Computed values

When Ni4PtB2S (I4/mcm) is calculated with r2SCAN, the mean atomic volume is 10 Å3/atom.
When monoclinic GdAt₂Br (C2/m, no. 12) is calculated with r2SCAN+rVV10, the mean atomic volume is 44 Å3/atom.
We ran PBEsol on orthorhombic CoNiAgIr (Pmm2, no. 25) ([010] axis strained uniaxially by -0.5%) and found that its mean atomic volume is 13 Å3/atom.
When tetragonal Sc₄ZrIn₅ (P4/mmm, no. 123) is calculated with r2SCAN, the mean atomic volume is 22 Å3/atom.
We ran r2SCAN on tetragonal Pt₃Cu (I4/mmm, no. 139) and found that its mean atomic volume is 14 Å3/atom.
We ran r2SCAN+rVV10 on hexagonal KAcS₂ (P6₃/mmc, no. 194) and found that its mean atomic volume is 31 Å3/atom.
We ran SevenNet-0 (machine-learned potential) on tetragonal BaAgPO₄ (I-4, no. 82) and found that its mean atomic volume is 20 Å3/atom.
We ran Hartree-Fock on tetragonal Ba₂UCuO₆ (I4/m, no. 87) and found that its mean atomic volume is 15 Å3/atom.
When trigonal BeZn₅S₆ (P3m1, no. 156) is calculated with HSE06, the mean atomic volume is 19 Å3/atom.
When triclinic MgZn₂In₂Se₆ (P1, no. 1) ((100) biaxial strain, ε = -2%) is calculated with r2SCAN, the mean atomic volume is 26 Å3/atom.
When monoclinic Mn₂NbV₃O₁₂ (Pm, no. 6) is calculated with r2SCAN+U, the mean atomic volume is 12 Å3/atom.
When LiCaYF6 (P3) is calculated with mBEEF (remark: doubtful: the cell isn't fully relaxed), the mean atomic volume is 12 Å3/atom.
When tetragonal Ba₂P (I4/mmm, no. 139) is calculated with HSE06, the mean atomic volume is 36 Å3/atom.
We ran HISS on monoclinic Mg₃HfZr₅N₃ (Cm, no. 8) and found that its mean atomic volume is 18 Å3/atom.
When dhcp yttrium (P6₃/mmc, no. 194) is calculated with r2SCAN, the mean atomic volume is 34 Å3/atom.
We ran r2SCAN+D4 on cubic zirconium dodecaboride (ZrB₁₂) (Fm-3m, no. 225) and found that its mean atomic volume is 8 Å3/atom. Measurements on it find a volume of 7.81 Å³/atom (140 K, diffraction).